Calculated properties

Within HSE06 with r2SCAN's spin-orbit shift, the WSeTe/WTeSe vdW heterojunction is found to have a theoretical bandgap of the bottom layer of 1.493 eV and a theoretical bandgap of the top layer of 1.493 eV.
C<sub>13</sub>H<sub>17</sub>NO<sub>3</sub> (P-1) was studied in hybrid DFT (HSE06), where its theoretical min. direct gap equals 4.01 eV and its theoretical E<sub>gap</sub> with SO coupling equals 3.85 eV.
Within Boltzmann equation in PET-MAD, on a structure that the potential relaxed and DFT didn't, Y<sub>5</sub>Bi<sub>2</sub>O<sub>6</sub>F<sub>9</sub> (C2) (temperature: 300) is found to have a directionally averaged lattice contribution to the thermal conductivity at room temperature (MLFF + BTE) of 1.41 W/(m K), an average isotopically pure lattice thermal conductivity at room temperature (BTE, machine-learning potential) of 1.41 W/(m K), a mean frequency-normalised phonon linewidth at room temperature from MLIP-based Boltzmann transport of 5.40 %, a proportion of lattice thermal conductivity due to interband phonon tunnelling at room temperature (Boltzmann transport, machine-learned interatomic potential) of 56.59 %, a four-phonon scattering rate normalized to the total rate for heat-carrying phonons at room temperature (BTE with MLP force constants) of 7.5 % and a phonon mean free path at which the normalized cumulative κ<sub>L</sub> reaches 0.5 (BTE with an MLFF, T = 300 K) of 8.2 nm.
Within r2SCAN+U+rVV10, CuCr(NH3)4O4 (C2/c) is found to have a Cu 3d electron count per atom (filled states) of 9.3, a band center ε_3d − E<sub>VBM</sub> of occupied Cu states of -3.27 eV, a Cr 3d electron count per atom (filled states) of 3.9, a band center ε_3d − E<sub>VBM</sub> of occupied Cr states of -4.35 eV, an O 2p electron count per atom (filled states) of 4.8 and a band center ε_2p − E<sub>VBM</sub> of occupied O states of -2.86 eV.
Nb<sub>2</sub>W<sub>3</sub>Mo<sub>4</sub> (P-3m1) was studied in PET-MAD-S 1.6 (machine-learned potential), where its bulk modulus equals 188 GPa.
Within PET-OMat-S (machine-learned potential), Mo<sub>4</sub>Ru<sub>5</sub>Al (P4/mmm) is found to have a wavenumber of the lowest-lying optical phonon at the Brillouin zone centre (negative if imaginary) of 63.40 1/cm.
Within DFT (PBEsol), Hf<sub>3</sub>MoC<sub>2</sub>N<sub>2</sub> (R-3m) is found to have a volume of 11 Å³/atom.
orthorhombic Cu<sub>2</sub>GeSe<sub>3</sub> was studied in SG4, where its near-Fermi-level density of states (DOS, window half-width ≈ 0.4 eV) equals 0.200 states/eV per atom.
Within DFT (r2SCAN), RuN2 (Pnnm) is found to have a bulk resistivity at room temperature of 32 μΩ cm.
Within hybrid DFT (HSE06), the (103) surface of α-PbO (P4/nmm) (ending in Pb over O, from the bulk band edges) is found to have a valence band maximum below the vacuum level of 4.9 eV.
Within DFT (r2SCAN), Ir<sub>2</sub>Cu<sub>3</sub>Zn<sub>3</sub> (Pmmm) (remark: metallic, and in good metals electrons carry most of the heat) is found to have a ratio of bulk to shear moduli (K/G) of 3.50, a longitudinal wave velocity of 4.59 km/s, a transverse wave speed c<sub>T</sub> of 2.09 km/s, an average sound velocity of 2.35 km/s, a Debye temperature of 299 K and a lower limit of lattice thermal conductivity of 0.89 W/(m K).
trigonal lithium cerium fluoride Li₂CeF₆ (P-31m) was studied in DFT (r2SCAN), where its Ce 5d electron count per atom (filled states) equals 1.1, its band center ε_5d − E<sub>VBM</sub> of occupied Ce states equals -2.05 eV, its Ce 4f electron count per atom (filled states) equals 0.8, its band center ε_4f − E<sub>VBM</sub> of occupied Ce states equals -0.91 eV, its F 2p electron count per atom (filled states) equals 5.5 and its band center ε_2p − E<sub>VBM</sub> of occupied F states equals -1.13 eV.
Within DFT (r2SCAN), Li<sub>8</sub>N<sub>2</sub>Se (I4<sub>1</sub>md) is found to have a mean Li Bader volume of 3.4 Å^3, a mean N Bader volume of 25.0 Å^3 and a mean Se Bader volume of 44.8 Å^3.
Within DFT (r2SCAN), Ti<sub>5</sub>Si<sub>2</sub>Sb<sub>2</sub> (Cmce) is found to have a Drude plasma frequency of 1.75 eV, a square root of the mean-square Fermi velocity of 1.83 ×10⁵ m/s, a figure of merit ρ<sub>0λ</sub> of 32.4 ×10⁻¹⁶ Ω m², a lowest plasma frequency ω<sub>p</sub> of 1.64 eV, a plasma frequency along the direction where it is highest of 1.81 eV and a figure of merit ρλ along the optimal transport axis of 29.5 ×10⁻¹⁶ Ω m².
FeBON (P4/nmm) was studied in DFT (r2SCAN), where its V<sub>zz</sub> at the O nucleus equals -6.44 ×10²¹ V/m², its quadrupole asymmetry parameter for oxygen equals 0.00, its O quadrupolar coupling magnitude equals 3.99 MHz, its highest zero-field quadrupole resonance frequency of the O nuclei equals 1.20 MHz, its V<sub>zz</sub> at the N nucleus equals -0.13 ×10²¹ V/m² and its quadrupole asymmetry parameter for nitrogen equals 0.00.
Ga<sub>4</sub>CO<sub>4</sub> (Cmc2<sub>1</sub>) was studied in DFT (r2SCAN), where its hull distance equals 62 meV per atom, its cohesive energy per atom equals 4.88 eV per atom and its density ρ equals 4.82 g/cm3.
Within DFT (PBEsol), YMgAl(11-28) (P6<sub>3</sub>/mmc) is found to have a surface formation energy of 1.1 J m⁻².
A vacant strontium site in K2NiF4-type Sr<sub>2</sub>SnO<sub>4</sub> (I4/mmm) (growth conditions giving the lowest defect formation energy) was studied in r2SCAN with HSE06 band edges, where its E<sub>f</sub>(q = +1, E<sub>F</sub> = E<sub>VBM</sub>) equals 2.85 eV, its E<sub>f</sub>(q = -1, E<sub>F</sub> = E<sub>VBM</sub>) equals 4.52 eV and its E<sub>f</sub>(q = -2, E<sub>F</sub> = E<sub>VBM</sub>) equals 5.99 eV.
Bi2SnS4 (R-3m) was studied in hybrid DFT (HSE06), where its theoretical min. direct gap equals 1.12 eV, its theoretical E<sub>gap</sub> with SO coupling equals 0.50 eV and its theoretical minimum direct band gap with spin-orbit coupling equals 0.62 eV. Experimentally, Bi2SnS4 (hexagonal) has a band gap of 0.54 eV.
La2Co3RuGe4 (P-4m2) was studied in PET-OMat-S (machine-learned potential), where its volume equals 18 Å³/atom.
Mg<sub>2</sub>ZnTe<sub>3</sub> (Cc) was studied in r2SCAN+rVV10, where its energy separation between the two highest valence bands equals 0.00 eV.
Within r2SCAN+rVV10 with HSE06 band edges, the ZnTe (110)/rhombohedral LaAlO<sub>3</sub> (11-20) interface is found to have a ΔE<sub>v</sub> (film relative to the substrate) of 3.06 eV and a ΔE<sub>c</sub> (film relative to the substrate) of -0.15 eV.
Within hybrid DFT (HSE06), GaS (R3m) is found to have a theoretical energy gap of 2.3 eV. Experimentally, GaS (3-layer polytype, R3m) has a band gap of 2.53 eV (nanostructure, optical).
Within r2SCAN+rVV10, the CoSi (100)/KCl (100) interface, lattice match 2 is found to have a shortest interatomic distance across the interface of 2.48 Å and an interface dipole potential step ΔV of 1.47 eV.
LiGd2SiB3O10 (Pc) was studied in DFT (r2SCAN), where its largest atom-resolved magnetic moment equals 6.87 Bohr magnetons, its saturation magnetization equals 0.00 T and its min(E<sub>non</sub>-FM) − E<sub>FM</sub> equals -1 meV per magnetic atom.
Within r2SCAN+rVV10, CrNb2Te6 (C2/m) is found to have a layer thickness between outermost atomic planes of 3.79 Å, a basal spacing of the crystal of 6.48 Å and a shortest distance between atoms in adjacent layers of 3.70 Å.
Within DFT (r2SCAN), Mg<sub>3</sub>AuZn<sub>8</sub> (R3m) is found to have a reflectance at 450 nm of 78 %, a reflectance at 550 nm of 77 %, a reflectance at 633 nm of 76 % and a reflectance at 650 nm of 75 %.
A neutral vacant boron site (site 1 of 2) in InAl<sub>2</sub>B<sub>2</sub>As<sub>5</sub> (P1) (supercell size: 30 atoms) was studied in DFT (r2SCAN), where its avg. 1NN radial relaxation around the defect (+ outward, − inward) equals -0.032 Å and its largest displacement magnitude among host-lattice atoms equals 0.324 Å.
TaNb2W3 (P4/mmm) was studied in PBEsol+DMFT, where its maximum PM-phase persistent d-shell moment equals 0.048 Bohr magnetons, its maximum instantaneous local moment of a d shell equals 1.703 Bohr magnetons and its QP mass enhancement equals 1.022.
elpasolite Cs<sub>2</sub>NaScF<sub>6</sub> was studied in DFT (r2SCAN), where its Cs 5p electron count per atom (filled states) equals 5.9, its band center ε_5p − E<sub>VBM</sub> of occupied Cs states equals -3.97 eV, its Sc 3d electron count per atom (filled states) equals 1.0, its band center ε_3d − E<sub>VBM</sub> of occupied Sc states equals -1.43 eV, its F 2p electron count per atom (filled states) equals 5.7 and its band center ε_2p − E<sub>VBM</sub> of occupied F states equals -0.75 eV.
CsHgBrICl (P21/m) was studied in DFT (PBEsol), where its direction-averaged hole mass m<sub>h</sub> (harmonic mean) equals 1.158 mₑ, its shear modulus (VRH average) equals 2.46 GPa, its VRH-averaged elastic modulus E equals 6.51 GPa, its largest normal-mode wavenumber at the simulation cell's Brillouin-zone center equals 232.6 1/cm, its Poisson's ratio (Hill) equals 0.321 and its aggregate compressional wave velocity V<sub>P</sub> equals 1.433 km/s.
Within r2SCAN+U, monoclinic Br4 Cl2 Rb2 U1 (C2/m) is found to have a band center ε_4p − E<sub>VBM</sub> of occupied Br states of -1.91 eV, a Cl 3p electron count per atom (filled states) of 5.4 and a band center ε_3p − E<sub>VBM</sub> of occupied Cl states of -2.59 eV.